Simulation summary

Task: estimate the r2SCAN meta-GGA result for Li2Mo3S4 [#2].
Answer: net magnetization 0.00 μB per atom

Task: estimate the EV93 result for Sc4CoAg3 [#123] (+3.6% [001] uniaxial strain).
Answer: net magnetization 0.06 μB per atom

Q: What does r2SCAN meta-GGA give for Sr2VCl6 [#14] (remark: the magnetic order is undecided)?
A: The net magnetization is 0.33 μB per atom.

Task: estimate the HSE06 hybrid DFT result for MnTe [#186] (constrained to the CdTe lattice).
Answer: net magnetization 2.50 μB per atom

Experiment gives Mn2CoGe (F-43m) a saturation moment per atom of 0.7475 μB (polycrystal, 5 K, SQUID).
Task: estimate the DFT-LDA result for inverse Heusler Mn2CoGe [F-43m].
Answer: net magnetization 0.75 μB per atom

Q: What does r2SCAN meta-GGA give for Zr4CoGa [P4/mcc]?
A: The net magnetization is 0.00 μB per atom.

Task: estimate the LDA (VWN) result for NiO [#166].
Answer: net magnetization 0.00 μB per atom

Task: estimate the r2SCAN meta-GGA result for InV2O6 [P-1] (remark: the magnetic order is undecided).
Answer: net magnetization 0.11 μB per atom